Q: What does PET-OMAD-S (machine-learned potential) give for tetragonal osmium(IV) oxide in P4_2/mnm?
A: The elastic constant C44 is 90.65 GPa and the Poisson's ratio (Hill average) is 0.369.

Task: estimate the r²SCAN+rVV10 result for hexagonal Cu4SrCsSi2 in P6_3/mmc.
Answer: formation energy -0.20 eV per atom

Measurements on Li (Fm-3m) find a volume of 21.35 Å³/atom (diffraction).
Q: What does MEAM (force field) give for Li in Fm-3m?
A: The volume is 21.3 Å³ per atom.

Task: estimate the DFT-HSE06 result for cubic CrMn3O6 in Ia-3.
Answer: computed least direct gap 2.88 eV and density 5.06 g/cm³

Task: estimate the r²SCAN+rVV10 result for trigonal Rb6O2Te in P-31m.
Answer: energy above competing phases 50 meV/atom

Q: What does DFT-PBE give for tetragonal BeSrO2 in I-42d?
A: The volume is 11.5 Å³ per atom.

Q: What does DFT-r2SCAN give for SiO2 in P6222 (remark: doubtful)?
A: The hole mass (harmonic mean over directions) is 2.960 m_e.

Q: What does DFT-PBEsol give for anti-CdI2-type dititanium monoxide?
A: The volume is 11.9 Å³ per atom.